Computed values

DFT (r2SCAN) predicts that BeZnSn2As4 (#121) has an absolute value of eQV_zz/h at the zinc nucleus of 6.22 MHz, a highest ν_NQR(Zn) of 1.87 MHz, a Vzz(Sn) of -1.92 ×10²¹ V/m², a (Vxx − Vyy)/Vzz at the Sn site of 0.00, a Vzz(As) of -17.7 ×10²¹ V/m² and a (Vxx − Vyy)/Vzz at the As site of 0.51. DFT (r2SCAN) predicts that InNb3(PO4)6 (#146) (remark: without LO-TO splitting) has an ω_max(Γ) of 1285 cm^-1. r²SCAN+rVV10 predicts that Pnma P2O5(100) on Fm-3m CdO(100) has a work of separation (WoS) of 0.215 J/m^2, a d_min (film–substrate) of 2.56 Å and an interfacial dipole shift of -0.268 eV. DFT (r2SCAN) gives ScCuAl4 (#63) an ε2^inter(0.5 eV) of 73, an ε2^inter(0.75 eV) of 57, an ε2^inter(1 eV) of 53, an ε2^inter(1.25 eV) of 39, an ε2^inter(1.5 eV) of 32 and an ε2^inter(2 eV) of 32. PBE0 predicts that BeCl2 (beryllium chloride) (#217) has an average volume per atom of 26.5 Å3/atom. Measurements on BeCl2 (Ibam) find a volume of 22.58 Å³/atom (diffraction). r²SCAN with spin–orbit coupling predicts that Ca2MgSbN (#123) (remark: The undoped crystal's own electrons and holes change the coefficient by 10 μV/K or more up to 10¹⁹ per cm³ at 300 K, up to 10¹⁹ at 600 K and up to 10²⁰ at 900 K, and the second set's often at heavier doping and lower temperature too. Those values hang on the gap, and on giving electrons and holes the same relaxation time. r2SCAN usually makes a gap too narrow. HSE06 gives these bands a gap of 0.05 eV) has a σ/τ (undoped, 300 K) of 0.80 ×10¹⁸ per Ω m s, a σ/τ (undoped, 600 K) of 2.6 ×10¹⁸ per Ω m s and a σ/τ (undoped, 900 K) of 4.6 ×10¹⁸ per Ω m s. r²SCAN+rVV10 gives HgF2 (111) [Fm-3m] with a TiAl (001) [P4/mmm] overlayer (remark: this method failed a lab check: work of separation) a work of separation (WoS) of 5.26 J/m^2. r²SCAN+rVV10 predicts that C14H11ClN2O4S (#4) has a nearest-neighbour H–O distance of 0.99 Å, a nearest-neighbour H–N distance of 1.01 Å, a nearest-neighbour C–H distance of 1.08 Å, a nearest-neighbour C–O distance of 1.23 Å, a dNN(C–C) of 1.38 Å and a nearest-neighbour O–S distance of 1.45 Å.